Computed values

Crystal & Symmetry & Case & observed & Theory & Remark & Result \\
\hline
Rb$_2$CaMgSb$_2$ & P$\bar{4}$m2 & - & - & PET-OMat-S (machine-learned potential) & - & C$_{44}$ 8.99 GPa; isotropic Poisson ratio (VRH) 0.252; longitudinal wave velocity of the polycrystalline aggregate 3.142 km/s; transverse wave speed c$_T$ in a polycrystalline solid 1.809 km/s; Θ$_D$ (elastic) 177.7 K \\
Pt8Zn2As & P4/mmm & - & - & r2SCAN meta-GGA & - & density of states at the Fermi level with spin-orbit coupling 0.75 per eV per atom \\
Ge$_2$Si & I4$_1$/amd & +1% biaxial strain in the (110) plane & - & r2SCAN meta-GGA & - & a 3.960 Å; c-axis length 16.88 Å; calculated density 4.350 g/cm³; average nearest-neighbor distance 2.415 Å; shortest Si–X distance (X in the first shell) 2.415 Å; maximum distance from Si to its first-shell neighbors 2.415 Å \\
SrSc$_2$MgAu$_4$ & R$\bar{3}$m & - & - & r2SCAN meta-GGA & - & stiffness coefficient c$_{11}$ 117 GPa; stiffness coefficient c$_{12}$ 41.3 GPa; stiffness coefficient c$_{13}$ 45.7 GPa; stiffness coefficient c$_{33}$ 60.9 GPa; stiffness coefficient c$_{44}$ 24.1 GPa; stiffness coefficient c$_{14}$ -8.0 GPa \\
CaSe & P6$_3$/mmc & - & CaSe (NaCl structure, Fm-3m): band gap = 3.85 eV (2 K, indirect, X-Gamma) & r2SCAN meta-GGA & - & calculated bandgap 2.7 eV \\
BaPdGe$_3$ & I4mm & -3% uniaxial strain along [110], other dimensions held & - & SevenNet-l3i5 (machine-learned potential) & - & E$_{strain}$ 5.313 meV atom⁻¹; uniaxial stress (tension positive) -2.605 GPa \\
cubic Ge(111) on a tetragonal Ca$_4$Sb$_2$O(001) substrate & - & - & - & r²SCAN+rVV10 & - & separation work 0.964 J/m²; shortest interatomic distance across the interface 2.82 Å; interfacial dipole shift 1.95 eV \\
MnPu$_2$N$_2$Te$_2$ & C2/m & - & - & HSE06 hybrid DFT & - & calculated band gap in one spin channel 1.79 eV \\
MgZrPd2 & - & (110) film, about 9 Å thick & - & HSE06 hybrid DFT & doubtful & N(E) within ~0.2 eV of E$_F$ 0.542 states/eV per atom \\
Fe$_{0.75}$Ni$_{2.25}$P & I$\bar{4}$ & statistically disordered mixed crystal & - & r2SCAN meta-GGA & - & mean atomic volume 11 Å³ per atom \\
La2AlSn2 & C2/m & - & - & r2SCAN meta-GGA & - & stiffness coefficient c$_{46}$ 2.8 GPa \\
PtTeS/W$_{0.75}$Mo$_{0.25}$S$_2$ heterobilayer & - & - & - & r²SCAN+rVV10 with HSE06 band edges & this method failed a lab check: barrier for holes & VBM of W0.75Mo0.25S2 relative to PtTeS 0.465 eV \\
Mn$_2$FeGe & F$\bar{4}$3m & - & - & r2SCAN meta-GGA & - & real permittivity ε′ at 633 nm 5.2; dielectric loss factor ε″ at 633 nm wavelength 24 \\
La$_2$Mg$_4$RhIr & Amm2 & - & - & r2SCAN meta-GGA & - & number of 5d electrons per lanthanum atom in filled states 2.6; occupied La 5d band centre relative to E$_F$ -2.04 eV; number of 4f electrons per lanthanum atom in filled states 0.2; occupied La 4f band centre relative to E$_F$ -1.52 eV; number of 4d electrons per rhodium atom in filled states 8.7; occupied Rh 4d band centre relative to E$_F$ -2.21 eV \\
YPtSn & P$\bar{6}$2m & - & - & r2SCAN meta-GGA & - & average QTAIM atomic volume of Y 15.1 Å^3; average QTAIM atomic volume of Pt 27.3 Å^3; average QTAIM atomic volume of Sn 22.6 Å^3 \\
WCo & P6$_3$/mmc & - & - & DFT (PBEsol) & - & G 137 GPa; elastic modulus 360 GPa \\
ThRb2F6 & P-62m & lanthanum atom occupying a thorium lattice site (La_{Th}) & - & r²SCAN with HSE06 band edges & - & emission FWHM at 300 K for electron capture in charge state 0 0.79 eV \\
C$_2$SO$_4$F$_4$ & P2$_1$/c & - & volume = 13.80 Å³/atom (150 K, diffraction) & r²SCAN+rVV10 & - & mean atomic volume 13 Å³ per atom \\
WPtNi$_2$Ge$_2$ & P4mm & - & - & r2SCAN meta-GGA & - & heat of formation -0.1 eV per atom \\
CrMn3 & P-4m2 & - & - & r2SCAN meta-GGA & - & volume magnetization μ$_{0M}$ 0.74 T; DOS spin polarization at E$_F$ -12 % \\
MnFePd$_2$ & I4/mmm & - & - & r²SCAN-L & not the ground state & mean atomic volume 15 Å³ per atom \\
C$_{12}$H$_{18}$BrN$_4$O$_3$Re & P$\bar{1}$ & - & - & r²SCAN+rVV10 & - & N–H nearest-neighbor distance 1.02 Å; H–C nearest-neighbor distance 1.08 Å; C–O nearest-neighbor distance 1.16 Å; N–C nearest-neighbor distance 1.35 Å; Re–C nearest-neighbor distance 1.90 Å; H–Br nearest-neighbor distance 2.28 Å \\
IrAl2 & Fm-3m & - & - & DFT (PBEsol) & - & heat of formation -0.7 eV per atom \\
ZnNa2B6O11(20-1) surface & C2/c & terminated by a half layer of B over O, from the bulk band edges & - & HSE06 hybrid DFT & - & surface electron affinity 1.0 eV \\